How well do first-principles methods describe scheelite-type BaMoO4?

### Thermal expansion at 300 K
| source | value | notes |
|---|---|---|
| lab | 8.53 10⁻⁶/K | powder, 298 to 1273 K, high-temperature X-ray diffraction |
| PET-OMAD-S (machine-learned potential) | 14.07 10⁻⁶/K | calculated |
| first-order quasi-harmonic phonons in HSE06 (with r2SCAN's k-mesh correction) | 14.1 10⁻⁶/K | calculated |
| r2SCAN+U | 12.5 10⁻⁶/K | calculated |
| PBEsol | 12.44 10⁻⁶/K | calculated |
| r2SCAN+U, quasi-harmonic to first order | 11.7 10⁻⁶/K | calculated |
| r²SCAN | 11.5 10⁻⁶/K | calculated |
| PBEsol, quasi-harmonic to first order | 12.4 10⁻⁶/K | calculated |
| fully quasi-harmonic phonons in HSE06 (with r2SCAN's k-mesh correction) | 15.4 10⁻⁶/K | calculated |

### Heat capacity at 300 K
| source | value | notes |
|---|---|---|
| lab | 114.7 J/(mol K) | heat capacity, 298 K |
| first-order quasi-harmonic phonons in HSE06 (with r2SCAN's k-mesh correction) | 117 J/(K mol BaMoO4) | calculated |
| PBEsol, quasi-harmonic to first order, at constant pressure, with the electrons' part, if any | 118.2 J/(K mol BaMoO4) | calculated |
| r²SCAN | 117.4 J/(K mol BaMoO4) | calculated |
| r2SCAN+U, quasi-harmonic to first order, at constant pressure, with the electrons' part, if any | 117.6 J/(K mol BaMoO4) | calculated |
| PBEsol | 118.2 J/(K mol BaMoO4) | calculated |
| PET-OMAD-S (machine-learned potential) | 119.2 J/(K mol BaMoO4) | calculated |

### Entropy at 300 K
| source | value | notes |
|---|---|---|
| lab | 152.7 J/(mol K) | standard entropy, 298.15 K, low-temperature calorimetry |
| r²SCAN | 149.2 J/(K mol BaMoO4) | calculated |
| PET-OMAD-S (machine-learned potential) | 153.5 J/(K mol BaMoO4) | calculated |
| PBEsol | 151 J/(K mol BaMoO4) | calculated |